Q: What does HSE give for ilmenite-type ZnSiO3 (R-3)?
A: The calculated E_g is 5.94 eV.

Task: estimate the r2SCAN+rVV10 result for ZnErCsTe3 (Cmcm) (remark: 4f levels left out).
Answer: calculated E_g 1.71 eV
Experiment gives it a band gap of 2.12 eV (approximate value).

Q: What does rev-vdW-DF2 give for SrN6 (Fddd)?
A: The calculated E_g is 3.56 eV.

Task: estimate the HSE result for SnCu2Ca (P4/mmm).
Answer: calculated E_g 0.00 eV

Task: estimate the r²SCAN result for Mg5Ag6Sn (Cmmm).
Answer: calculated E_g 0.00 eV

Q: What does HSE give for TiRb2Cl5F (I4mm)?
A: The calculated E_g is 3.42 eV.

Q: What does PBE0-1/3 give for Zn3MgHg2S6 (Pm)?
A: The calculated E_g is 3.11 eV.

Q: What does r2SCAN+U give for CrMgCsF6 (P312)?
A: The calculated E_g is 4.16 eV.

Q: What does HSE give for NbLu2LiO6 (R3)?
A: The calculated E_g is 5.50 eV.

Task: estimate the HSE result for Tl2Se3 (C2/c).
Answer: calculated E_g 1.13 eV

Q: What does r²SCAN give for VMgGe (P4/nmm)?
A: The calculated E_g is 0.00 eV.

Q: What does CAM-B3LYP give for VCu2RbS4 (Ama2) (on the r2SCAN structure)?
A: The calculated E_g is 4.95 eV.
In the lab, VCu2RbS4 (Ama2) shows a band gap of 1.45 eV (optical measurement).

Task: estimate the evGW@r2SCAN result for Al2F3 (C2/m) (on the lattice of In2F3).
Answer: calculated E_g 1.78 eV

Q: What does r²SCAN give for RuMoV2 (P4/mmm)?
A: The calculated E_g is 0.00 eV.

Task: estimate the HSE result for InCoFe (I4mm).
Answer: calculated E_g 0.00 eV

Task: estimate the HSE result for Ba4SbAsO (I4mm).
Answer: calculated E_g 1.20 eV